DFT (r2SCAN) predicts that SrRu2Sn3 in No. 63 has a volume of 22.3 Å³/atom. DFT (r2SCAN) predicts that CaHfO3 in R3c has a volume of 13.0 Å³/atom. DFT (LDA) gives TaNbN in P4/nmm a volume of 12.7 Å³/atom. r2SCAN+rVV10 predicts that Li3GeSe3 in No. 148 has a volume of 24.4 Å³/atom. r2SCAN+rVV10 predicts that a random alloy of GaSb0.489As0.511 in F-43m has a volume of 25.3 Å³/atom. DFT-PBEsol predicts that MnCo2Fe9 in No. 123 (remark: doubtful) has a volume of 10.2 Å³/atom. DFT (r2SCAN) gives Ag6SbAsS6 in No. 146 a volume of 22.3 Å³/atom. In experiments on Y2O3 (Ia-3), the volume is 14.89 Å³/atom (diffraction). HSEsol predicts that Y2O3 in No. 167 has a volume of 14.1 Å³/atom. DFT (r2SCAN) predicts that Ti4CoZn in No. 123 has a volume of 15.2 Å³/atom. SevenNet-l3i5 (machine-learned potential) predicts that RbKZnO2 in I4mm has a volume of 22.9 Å³/atom. DFT (r2SCAN) gives Ti2NiP in P21/m a volume of 13.9 Å³/atom. PET-OMat-S (machine-learned potential) gives Ga4PAsSb2 in No. 25 a volume of 26.0 Å³/atom. DFT (r2SCAN) gives Ra2ZrSnO6 in No. 225 a volume of 14.9 Å³/atom. In the lab, CeCu2Si2 (I4/mmm) shows a volume of 16.59 Å³/atom (198 K, diffraction). DFT (r2SCAN) predicts that CeCu2Si2 in I4/mmm has a volume of 16.1 Å³/atom. SevenNet-l3i5 (machine-learned potential) predicts that Cd4ZnSe3STe in No. 5 (Imm2 order with 20% unlike pairs) has a volume of 29.0 Å³/atom. In experiments on unstrained Fe (Im-3m), the volume is 11.73 Å³/atom (diffraction). DFT (LDA) gives α-Fe (+1% biaxial strain in the (110) plane) a volume of 10.6 Å³/atom. In experiments on NbO (Pm-3m), the volume is 12.44 Å³/atom (diffraction). DFT-PBEsol predicts that NbO in R-3m has a volume of 10.6 Å³/atom. In experiments on Zn2SiO4 (R-3), the volume is 12.42 Å³/atom (diffraction). DFT (r2SCAN) predicts that Zn2SiO4-III in Pnma has a volume of 12.4 Å³/atom. DFT-PBEsol predicts that BaAl2TiO6 in R-3 (R-3 order with 67% unlike pairs) has a volume of 13.4 Å³/atom. r2SCANh predicts that K3B5O8(OH)2 in No. 43 has a volume of 12.7 Å³/atom. TPSS predicts that FeSi in No. 221 (-1% biaxial strain in the (110) plane) has a volume of 10.1 Å³/atom. In experiments on Ag (P63/mmc), the volume is 17.81 Å³/atom (diffraction). hybrid DFT (HSE06) predicts that 2H-Ag has a volume of 17.7 Å³/atom. DFT (r2SCAN) predicts that PdAu2Sn6 in No. 12 has a volume of 26.1 Å³/atom. GFN1-xTB (tight binding) gives Ga2AlP2As in No. 119 (at 1 GPa) a volume of 22.1 Å³/atom.